First-principles data

Crystal, Space group, Case, lab value, Theory, Remark, Result
marcasite-type ruthenium diarsenide, "Pnnm, #58", "-2.25% (100) biaxial strain, out-of-plane dimension fixed", -, HSE06@PBE, -, computed direct band gap 1.401 eV
ordered In0.5Ga0.5S, -, atomically thin sheet, -, GGA-PBE, -, computed direct band gap 2.007 eV
tetragonal platinum(II) sulfide, -, "under uniaxial strain of +1% in the [001] direction, other dimensions fixed", unstrained PtS (P42/mmc): optical gap 0.8 eV (298 K), HSE, -, computed VBM–CBM gap 1.61 eV
β-tin, -, -, volume 27.05 Å³/atom (diffraction), MACE-MPA-0 (machine-learned potential), -, mean atomic volume 28.4 Å³ per atom
Co3FeO4, P21, -, -, r²SCAN+U, -, mean atomic volume 12.1 Å³ per atom
La2VTe4, Pbam, -, -, GGA-PBE, -, density ρ 6.14 g/cm^3; energy relative to the most stable decomposition products 106 meV/atom; cohesive energy 4.49 eV atom⁻¹; DOS at E_F 0.20 per eV per atom
NbSiAs, "P4/nmm, #129", hydrogen in an interstitial position, -, r²SCAN, -, binding energy of a single interstitial H atom -1.27 eV; ΔV on adding one H atom 3.3 Å^3; difference in total cell magnetic moment (with minus without one interstitial H atom) 0.00 Bohr magnetons
CdIn2S4, Fd-3m, -, -, GGA-PBEsol, -, lowest zone-center optical phonon frequency (negative if imaginary) 46.35 cm-1; average lattice thermal conductivity at 300 K 5.409 W/m-K; direction-averaged lattice contribution to the thermal conductivity at 300 K with every element isotopically pure 5.426 W/m-K
Bi2InPSe3, "P3m1, #156", -, -, rev-vdW-DF2, -, enthalpy of formation -0.28 eV atom⁻¹
Sc2GeB2, "P-6m2, #187", -, -, r²SCAN, -, mean atomic volume 13.7 Å³ per atom
aluminum (Al), -, "biaxial ε_∥ = +0.5%, (110) plane", "unstrained Al (Fm-3m): plasma energy 15 eV, product of resistivity and mean free path 7.6 10⁻¹⁶ Ω m² (single crystal, by Fuchs' model, residual resistivity against thickness)", PBE+D3(BJ), -, "near-Fermi-level density of states (DOS, window half-width ≈ 0.2 eV) 0.397 states/eV per atom; average Fermi velocity 14.32 10⁵ m/s; Drude plasma energy ħω_p averaged over directions 12.39 eV; directionally averaged resistivity–mean free path product 5.053 10⁻¹⁶ Ω m²"
CsKYTaO5, "P4/nmm, #129", -, -, r²SCAN, -, density ρ 5.74 g/cm^3; cohesive energy 6.02 eV atom⁻¹
dibarium nitride (Ba2N), "R-3m, #166", "[11-20], [0001] shear strain component = +6.75%", -, GGA-PBEsol, -, "near-Fermi-level density of states (DOS, window half-width ≈ 0.2 eV) 0.671 states/eV per atom; average Fermi velocity 2.757 10⁵ m/s; Drude plasma energy ħω_p averaged over directions 2.234 eV; directionally averaged resistivity–mean free path product 28.41 10⁻¹⁶ Ω m²; strain-induced change in total energy 0.258 meV/atom; shearing stress 0.038 GPa"
epsilon-iron monosilicide, "P2_13, #198", -, Debye temperature 520 K, GGA-PBEsol, -, polycrystalline longitudinal sound velocity 8.253 km/s; transverse sound velocity v_t of the polycrystalline aggregate 4.839 km/s; Debye temperature Θ_D from the average sound velocity 725.0 K
Zn2SiO4, R-3, -, "static permittivity 6.6 (willemite, ceramic, millimetre-wave frequency)", r²SCAN+rVV10, -, static dielectric constant ε_0 6.9
LuSI, "Pmmn, #59", -, -, HSE, -, computed VBM–CBM gap 3.41 eV
InCrF3, I4/mcm, -, -, r²SCAN+U, -, enthalpy of formation -2.31 eV atom⁻¹
CaY4Co2, P-3m1, -, -, r²SCAN, -, enthalpy of formation -0.02 eV atom⁻¹
NbReSi, Pnma, -, -, r²SCAN, -, density ρ 11.19 g/cm^3; energy relative to the most stable decomposition products 102 meV/atom; cohesive energy 6.68 eV atom⁻¹; DOS at E_F 0.64 per eV per atom
hexagonal dysprosium oxide, -, -, Dy2O3 (Ia-3): density 8300 kg/m³, r²SCAN, -, density ρ 9.19 g/cm^3; energy relative to the most stable decomposition products 46 meV/atom
Al3Ag, "P4/mmm, #123", constrained to the Ru3Ag lattice, -, MACE-MPA-0 (machine-learned potential), -, bulk modulus K 172 GPa
fergusonite cerium niobate, -, -, "volume 13.54 Å³/atom (100 K, diffraction)", r²SCAN, -, mean atomic volume 13.6 Å³ per atom
Zr3Co3Ga2Si, "Amm2, #38", -, -, GGA-PBE, -, density ρ 7.43 g/cm^3; energy relative to the most stable decomposition products 31 meV/atom; cohesive energy 5.46 eV atom⁻¹; DOS at E_F 0.66 per eV per atom
C15 ZrZn2, "Fd-3m, #227", -, density 7.16 g/cm³ (cubic), GGA-PBEsol, -, density ρ 7.63 g/cm^3; DOS at E_F 0.67 per eV per atom
CsCdP3O9, "Pnma, #62", -, -, r²SCAN, -, density ρ 3.48 g/cm^3; energy relative to the most stable decomposition products -14 meV/atom; cohesive energy 4.97 eV atom⁻¹
GaBAs2, "R3m, #160", "+2.4% (0001) biaxial strain, out-of-plane dimension fixed", -, PBE0@PBE, -, computed direct band gap 1.462 eV
AlTi3N2 MAX phase, -, -, -, "r²SCAN, for the best-conducting or the mean polarisation", above a zero of ε1 at 0.60 eV that is too damped to count, energy of the first plasmon for the polarisation of highest conductivity or averaged over polarisations 15.86 eV
K2CrTe2, "C2/m, #12", -, -, r²SCAN+rVV10, -, density ρ 3.61 g/cm^3; energy relative to the most stable decomposition products 47 meV/atom; cohesive energy 2.99 eV atom⁻¹; DOS at E_F 0.14 per eV per atom
Li2BaBi2, I4/mmm, "wavelength: 633, thickness: 10", -, r²SCAN, -, smallest eigenvalue of the plasma frequency tensor 1.21 eV; photon-energy span of the optically clear window above the lowest-lying plasmon mode 0.12 eV; optical reflectivity at a wavelength of 633 nm 33 %; −Re(ε)/Im(ε) at a wavelength of 633 nm 0.00; L* 53; red–green coordinate a* 13
Au2PbP2, "Cmcm, #63", -, volume 20.64 Å³/atom (diffraction), r²SCAN+rVV10, -, mean atomic volume 20.8 Å³ per atom
Y4N2Te3, "C2/m, #12", -, -, r²SCAN, -, computed E_g (direct) 1.28 eV
AlBNAs, "R3m, #160", -, -, PET-OMat-S (machine-learned potential), -, enthalpy of formation -0.58 eV atom⁻¹